| Formula | Symmetry | Method | Remark | Volume [Å^3/atom] | observed |
|---|---|---|---|---|---|
| NpAm$_4$O$_{10}$ | I4/mmm | r2SCAN | - | 13.0 | - |
| Ba$_2$MnO$_4$ | Pnma | r2SCAN+U | - | 16.6 | - |
| Ba$_3$Ir$_2$O$_9$ | P6$_3$/mmc | r2SCAN | - | 14.6 | - |
| CrRhSn2 | P21 | r2SCAN | - | 18.1 | - |
| Sc$_4$Co$_2$NiGa | R$\bar{3}$m | r2SCAN | - | 16.5 | - |
| CsCuThTe$_3$ | Cmcm | r2SCAN+rVV10 | - | 36.1 | - |
| pyrite-type silicon diphosphide | - | r2SCAN | - | 15.6 | volume 15.36 Å³/atom (diffraction) |
| Hf$_6$InGa | P4/mmm | r2SCAN | - | 20.6 | - |
| MgScPtCu | F$\bar{4}$3m | r2SCAN | - | 16.3 | - |
| AgMgVCl$_6$ | P$\bar{3}$1c | r2SCAN+U | - | 22.6 | - |
| RuCoCuGa | P4mm | HSE06 | doubtful | 13.0 | - |
| Sr$_3$Al$_3$N$_5$ | P$\bar{1}$ | r2SCAN | - | 14.7 | - |
| Hf$_2$Ni | Fd$\bar{3}$m | r2SCAN | - | 18.2 | Hf2Ni (I4/mcm): volume 17.95 Å³/atom (diffraction) |
| PuIr$_3$B$_2$ | P6/mmm | PET-OMat-S (machine-learned potential) | - | 13.5 | - |
| K | Cmcm | r2SCAN | - | 76.8 | K (Im-3m): volume 75.62 Å³/atom (diffraction) |
| FrCs$_2$NbO$_4$ | I$\bar{4}$2m | r2SCAN | - | 26.3 | - |